Computed values

Tc [P3̄m1] / LDA / mean atomic volume: 13.8 Å³ per atom; vs experimental value: Tc (P63/mmc): volume 14.30 Å³/atom (diffraction)
ordered W₀.₇₅Mo₀.₂₅ [Pm3̄m] / EAM (force field) / mean atomic volume: 17.4 Å³ per atom
TeZn / LDA / mean atomic volume: 27.1 Å³ per atom; vs experimental value: volume 28.22 Å³/atom (diffraction)
rhombohedral KNbO3 [R3m], -1.5% biaxial strain in the (0001) plane / LAK / mean atomic volume: 13.1 Å³ per atom; vs experimental value: unstrained KNbO3 (P4mm): volume 12.98 Å³/atom (diffraction)
AsO₈PY₂ [I4̄m2] / rSCAN / mean atomic volume: 12.5 Å³ per atom
Ta8NbS [P4/nmm] / r2SCAN+rVV10 / mean atomic volume: 17.6 Å³ per atom
Cr₃Ge [Pm3̄n] / PBEsol / mean atomic volume: 11.6 Å³ per atom
B₂HfV [P4/mmm] / PBEsol / mean atomic volume: 11.6 Å³ per atom
La₃LuO [Pm3̄m] / r²SCAN / mean atomic volume: 27.6 Å³ per atom
Zn2AlCr3O8 [R-3m] / r²SCAN / mean atomic volume: 10.1 Å³ per atom
SrHgGeSe4 [Ama2] / r2SCAN+rVV10 / mean atomic volume: 27.8 Å³ per atom; vs experimental value: volume 27.61 Å³/atom (293 K, diffraction)
Fe₃LiO₆ [R3] / r2SCAN+U / mean atomic volume: 9.7 Å³ per atom
HfO₃V [R3c] / r2SCAN+U / mean atomic volume: 11.7 Å³ per atom
Cs2CdBr6 [P2/m] / r2SCAN+rVV10 / mean atomic volume: 38.3 Å³ per atom
Cu₃Li₅O₃₂Re₈ [P2/m] / r²SCAN / mean atomic volume: 13.4 Å³ per atom
Cu₉K₂S₆ [P422] / r²SCAN / mean atomic volume: 16.9 Å³ per atom